Simulation summary

We ran Boltzmann equation in r²SCAN+rVV10 on Tl2BaSe2 in R-3m (temperature: 300) and found that its mean lattice thermal conductivity in r2SCAN with dispersion forces at 300 K is 1.04 W/(m K), its lattice thermal conductivity in its worst direction at 300 K by the Boltzmann equation in r2SCAN is 0.90 W/(m K), its ratio of the best direction's lattice thermal conductivity to the worst's at 300 K by the Boltzmann equation in r2SCAN is 1.22, its mean width of the phonons, as a share of their frequency, at 300 K by the Boltzmann equation in r2SCAN is 4.10 % and its share of the lattice thermal conductivity that is tunnelling between modes at 300 K by the Boltzmann equation in r2SCAN is 11.00 %.

We ran r2SCAN on a dilute W dopant in full-Heusler Co2FeAl (remark: it replaces Fe) and found that its heat of solution at saturation is 0.26 eV, its change of volume is 6.7 Å³ per solute atom and its solute moment is -0.1 μB.

We ran r²SCAN+rVV10 on monoclinic Ag(BF4)2 in C2/m, No. 12 and found that its other spins edge below the valence band top is 0.21 eV and its other spins edge above the conduction band bottom is 5.60 eV.

We ran r2SCAN on cubic CoNi3Si8 in Pm-3m, No. 221 and found that its rms displacement along one axis at 0 K (Co) is 0.036 Å, its rms displacement along one axis at 0 K (Ni) is 0.038 Å and its rms displacement along one axis at 0 K (Si) is 0.045 Å.

We ran PBEsol on cubic Ca6ZrSe2S6 in Fm-3m, No. 225 and found that its static dielectric constant is 13.

When trigonal SrZn2N2 in P-3m1, No. 164 is calculated with HSE06, the theoretical band gap is 1.6 eV. Experimentally, SrZn2N2 (P-3m1) has a band gap of 1.6 eV (powder).

We ran r²SCAN+rVV10 on NaLi2I2Br in Cmc21 and found that its nearest neighbours (Li–Br) is 2.51 Å, its nearest neighbours (Li–I) is 2.75 Å and its nearest neighbours (Na–Br) is 2.82 Å.

We ran r²SCAN+rVV10 on orthorhombic CeSI in Pbca, No. 61 and found that its energy above hull is 6 meV/atom, its cohesive energy is 5.04 eV/atom, its density is 5.36 g/cm³ and its formation energy with spin-orbit coupling is -2.075 eV/atom. Experiment gives it a density of 5.36 g/cm³ (α, X-ray density).

When I4/mmm CaO2(001) on Pnma SrCaSn(100) is calculated with r²SCAN+rVV10, the work of separation is 2.43 J/m², the shortest distance across is 2.10 Å and the interface dipole is 0.88 eV.

We ran r2SCAN on orthorhombic La6Ag5Sn in Immm, No. 71 and found that its width of hyperbolic range is 0.00 eV and its mean interband ε2 from 800 to 2500 nm is 34.

When I4/mmm In(110) on F-43m ZnS(110), fit 2 is calculated with r²SCAN+rVV10, the shortest distance across is 2.61 Å and the interface dipole is -0.834 eV.

We ran r²SCAN+U on orthorhombic CoPt3O6 in Cmmm, No. 65 (absolute temperature 300 K) and found that its cubic forces at classical thermal displacements percent of harmonic is 11, its four phonon percent of heat carrying phonons scattering is 9 and its tunnelling percent of conductivity is 1.

When hexagonal ScRh6SiAs3 in P-6m2, No. 187 is calculated with r2SCAN, the absorption of a small sphere in water (400 to 700 nm) is 12 μm²/μm³ and the absorption of a small sphere in water (700 to 1350 nm) is 4.9 μm²/μm³.

When tetragonal Ba2Cu2PSbF2 in P4mm, No. 99 is calculated with LAK, the theoretical band gap is 0.0 eV.

When BaCrF6 in C2/m is calculated with HSE06, the sizes of the largest moments within atomic spheres (Cr) is 1.63 μB.

When the RuAl(110) (Pm-3m)/BeO(11-20) (P63mc) interface is calculated with r²SCAN+rVV10 with HSE06 band edges (remark: this method failed a lab check: a barrier's change between two metals on one substrate), the electron barrier is 5.08 eV and the hole barrier is 4.51 eV.

When cubic ErInCu4 in F-43m, No. 216 is calculated with WC, the magnetic moment is 0.4 μB/atom.

We ran r2SCAN on tetragonal Nd2MoO6 in I41/acd, No. 142 (remark: 4f levels left out) and found that its energy above hull is 0.0 meV/atom and its density is 6.21 g/cm³.

When tetragonal ZrTaRu2 in P4/mmm, No. 123 is calculated with r2SCAN, the quadrupole coupling size (Ta) is 129 MHz, the highest NQR line (Ta) is 27.7 MHz, the field gradient Vzz (Ru) is 3.08 ×10²¹ V/m², the field gradient's asymmetry (Ru) is 0.40, the quadrupole coupling size (Ru) is 34.3 MHz and the highest NQR line (Ru) is 10.0 MHz.

We ran r2SCAN on orthorhombic SrPdCuAl5 in Imm2, No. 44 (remark: metallic, and in good metals electrons carry most of the heat) and found that its bulk over shear modulus is 1.48, its longitudinal sound speed is 5.99 km/s, its transverse sound speed is 3.57 km/s, its mean sound speed is 3.95 km/s, its Debye temperature is 446 K and its minimum lattice thermal conductivity is 1.0 W/(m K).

We ran HLE17 on tetragonal Na2TlPO4 in I-42m, No. 121 and found that its theoretical smallest direct gap is 4.748 eV.

When Al2O3(01-12) (R-3c) covered by Fe4N(111) (Pm-3m) is calculated with r²SCAN+rVV10, the shortest distance across is 1.97 Å and the interface dipole is 1.02 eV.

When monoclinic LiVP2O7 in C2, No. 5 is calculated with r²SCAN+U (remark: the magnetic order is undecided), the largest atomic moment is 1.55 μB, the magnetisation is 0.20 T and the lead of parallel spins over the best other order is 0.0 meV per magnetic atom.

We ran r2SCAN on TlCuFe2Se2S2 in Ccc2 and found that its volume is 25 Å³/atom.

We ran PBEsol on tetragonal WPdNi2Ge2 in P4mm, No. 99 and found that its volume is 13 Å³/atom.

We ran r2SCAN on cubic Nb3V3N in Fd-3m, No. 227 and found that its bulk modulus is 221 GPa.

We ran SevenNet-l3i5 (machine-learned potential) on CaInCrF6 in P312 and found that its lowest optical phonon at the zone centre (negative if imaginary) is 54.36 cm⁻¹.

We ran Boltzmann equation in the hybrid HSE06, with Te's mass set to 28.1 on rhombohedral Sc2SiTe in R-3m, No. 166 (temperature: 300, mass of: Te, mass: 28.1) (remark: without scattering by electrons; metallic, and in good metals electrons carry most of the heat; the lattice part leaves out scattering by electrons, so may be too high) and found that its mean lattice thermal conductivity at 300 K by the Boltzmann equation in HSE06, with one element's mass changed is 18.03 W/(m K), its lattice thermal conductivity in its best direction at 300 K by the Boltzmann equation in HSE06, with one element's mass changed is 18.67 W/(m K), its lattice thermal conductivity in its worst direction at 300 K by the Boltzmann equation in HSE06, with one element's mass changed is 16.77 W/(m K), its ratio of the best direction's lattice thermal conductivity to the worst's at 300 K by the Boltzmann equation in HSE06, with one element's mass changed is 1.11, its mean lattice thermal conductivity with one isotope of each element at 300 K by the Boltzmann equation in HSE06, with one element's mass changed is 18.21 W/(m K) and its lattice thermal conductivity along a at 300 K by the Boltzmann equation in HSE06, with one element's mass changed is 18.67 W/(m K).

We ran PET-OMAD-S (machine-learned potential) on ZnCd3Te3Se in R3m and found that its lowest optical phonon at the zone centre (negative if imaginary) is 34.50 cm⁻¹.

We ran r²SCAN with HSE06 band edges on interstitial O in TiSn7O16 in Immm (in the growth that favours it most) (remark: further charges may be stable) and found that its formation energy with Fermi level in mid gap is 3.33 eV.

When cubic HgF2 is calculated with r²SCAN shifted to the HSE06 gap + SOC, the refractive index at long wavelengths is 1.78, the electronic permittivity is 3.16, the refractive index at 589 nm is 1.82, the onset of direct absorption at 1 per μm is 3.33 eV, the theoretical onset above band gap is 0.86 eV and the onset of direct absorption at 10 per μm is 4.55 eV.

When triclinic NbSe2Cl2 in P-1, No. 2 is calculated with r²SCAN + SOC (remark: The undoped crystal's own electrons and holes change the coefficient by 10 μV/K or more up to 10¹⁸ per cm³ at 900 K, and the second set's often at heavier doping and lower temperature too. Those values hang on the gap, and on giving electrons and holes the same relaxation time. r2SCAN usually makes a gap too narrow. HSE06 gives these bands a gap of 1.87 eV), the undoped Seebeck coefficient (600 K) is -322 μV/K and the undoped Seebeck coefficient (900 K) is -260 μV/K.